Simulation summary

| Formula | Symmetry | Case | Method | Remark | Result | observed |
|---|---|---|---|---|---|---|
| Ni3Ti | Pmmn, No. 59 | at 15 GPa | r²SCAN | - | mean atomic volume 10.8 A^3/atom | Ni3Ti (P63/mmc) at ambient pressure: volume 11.67 Å³/atom (diffraction) |
| ordered Mg0.2Cd0.8Se | R3m, No. 160 | - | r2SCAN+rVV10 | - | stiffness coefficient c11 78.1 GPa; stiffness coefficient c12 43.1 GPa; stiffness coefficient c13 38.3 GPa; stiffness coefficient c33 82.8 GPa; stiffness coefficient c44 12.9 GPa; stiffness coefficient c14 -6.7 GPa | - |
| PtH2Br4 | P-1, No. 2 | - | r2SCAN+rVV10 | - | avg. Bader vol. (Pt) 22.9 Å³; avg. Bader vol. (H) 3.9 Å³; avg. Bader vol. (Br) 32.8 Å³ | - |
| Ga5ZnAg2 | C2/m, No. 12 | - | r²SCAN | - | ratio of absorption cross-section to particle volume for a small sphere suspended in water at wavelengths of 400 to 700 nm 6.1 μm²/μm³; ratio of absorption cross-section to particle volume for a small sphere suspended in water at wavelengths of 700 to 1350 nm 1.7 μm²/μm³ | - |
| ZnGeN2 | R3m, No. 160 | - | PBEsol | - | lattice constant a 3.183 angstrom; c-axis lattice parameter 15.76 angstrom; density 5.982 g cm⁻³; ⟨d_NN⟩ 1.873 angstrom | - |
| X1-Y2SiO5 | - | at 600 K | r²SCAN | - | frequency at 50% cumulative lattice thermal conductivity for 100 nm grains 81 cm⁻¹; frequency at 90% cumulative lattice thermal conductivity for 100 nm grains 426 cm⁻¹ | - |
| Pt6LaB2 | P6/mmm, No. 191 | - | r²SCAN | - | NN Pt–B separation 2.14 angstrom; NN La–Pt separation 3.13 angstrom | - |
| Ga2IrOsNb2Li2 | P-4m2, No. 115 | - | r²SCAN | - | NN Li–Ga separation 2.64 angstrom; NN Os–Ga separation 2.64 angstrom; NN Li–Nb separation 2.65 angstrom; NN Nb–Ir separation 2.66 angstrom | - |
| SrAu6Ge4 | I-42m | - | r²SCAN | - | optical dielectric constant (real part, 633 nm) -8.6; ε_2 at 633 nm 20 | - |
| CrNi5 | P-62m | - | r2SCAN+SOC | - | spin-only magnetisation 0.99 T | - |
| Ir2MnTi | P4/mmm, No. 123 | - | r²SCAN | - | optical dielectric constant (real part, 633 nm) 15; ε_2 at 633 nm 34 | - |
| Zr4Sc5N10 | C2/m, No. 12 | - | r²SCAN | - | stiffness coefficient c46 -4.3 GPa | - |
| PtSiS | Pca2_1, No. 29 | - | r²SCAN | - | electron polaron coupling constant α 0.163; electron polaron binding energy E_p 7.4 meV; effective mass of the electron polaron 0.29 m_e; dimensionless Fröhlich hole–phonon coupling constant 0.209; binding energy of the hole polaron 9.5 meV; hole polaron effective mass 0.43 m_e | - |
| Hf2Zn2Ga | C2/m | - | r²SCAN | - | colour parameter L* 75; color coordinate a* -1; CIE 1976 b* coordinate 5; C*_ab 5 | - |
| CaPtAs2 | P2/m | - | r²SCAN | - | calcium electric field gradient (V_zz) -1.05 ×10²¹ V/m²; quadrupole asymmetry parameter for calcium 0.46; Ca NQCC (absolute value) 1.04 MHz; highest nuclear quadrupole resonance frequency of calcium 0.218 MHz; arsenic electric field gradient (V_zz) 17.6 ×10²¹ V/m²; quadrupole asymmetry parameter for arsenic 0.13 | - |
| GaMg2Si | Amm2, No. 38 | - | PET-OMat-S (machine-learned potential) | - | bulk modulus K 56 GPa | - |
| La4GaSnO | Cmcm | - | r²SCAN | - | ε_2^inter(0.5 eV) 25; ε_2^inter(0.75 eV) 31; ε_2^inter(1 eV) 29; ε_2^inter(1.25 eV) 25; ε_2^inter(1.5 eV) 19; ε_2^inter(2 eV) 16 | - |
| SnSrLi2O4 | I-42m, No. 121 | - | r²SCAN | - | lithium electric field gradient (V_zz) 0.34 ×10²¹ V/m²; quadrupole asymmetry parameter for lithium 0.00; Li NQCC (absolute value) 0.332 MHz; highest nuclear quadrupole resonance frequency of lithium 0.166 MHz; strontium electric field gradient (V_zz) 1.18 ×10²¹ V/m²; quadrupole asymmetry parameter for strontium 0.00 | - |
| GeSiTe3 | C2, No. 5 | - | HSE06 | - | calculated smallest direct gap 1.85 eV; density 4.43 g cm⁻³ | - |
| Ru2Sr3O7 | I4/mmm, No. 139 | - | r²SCAN | metallic, and in good metals electrons carry most of the heat | ratio of bulk to shear moduli (K/G) 1.93; longitudinal wave speed c_L 6.58 km s⁻¹; shear sound velocity 3.64 km s⁻¹; mean sound speed 4.06 km s⁻¹; Debye temperature (Θ_D) 512 K; glass limit of κ_lat 1.4 W/m-K | - |
| Ga2Zn2S2Se3 | P-3m1, No. 164 | - | rev-vdW-DF2 | - | orientationally averaged effective hole mass (harmonic average) 0.373 m_e; Voigt–Reuss–Hill shear modulus 23.18 GPa; Hill-averaged Young's modulus 58.74 GPa; elastic stiffness constant C11 102.5 GPa; elastic stiffness constant C12 37.51 GPa | - |
| ordered ZnSnSb1.5P0.5 | C2, No. 5 | at 300 K | r2SCAN+rVV10 | - | κ_L 10 W/m-K; isotopically pure κ_ph 11 W/m-K; lattice contribution to the thermal conductivity with 100 nm grains 4.5 W/m-K; lattice heat diffusivity 7.7 mm²/s; volumetric specific heat at constant volume 1.37 MJ/(m³ K); anharmonic phonon linewidth as a percentage of phonon frequency (weighted by heat capacity) 0.79 | - |
| FrNbBr6 | C2/c | - | r2SCAN+rVV10 | - | formation energy per atom -1.32 eV/atom | - |
| Ir3CoZr2Si4 | P-4m2, No. 115 | - | r²SCAN | - | number of electrons in occupied 3p states per Si atom 2.9; silicon 3p band centre (filled states only, Fermi level at zero) -4.36 eV | - |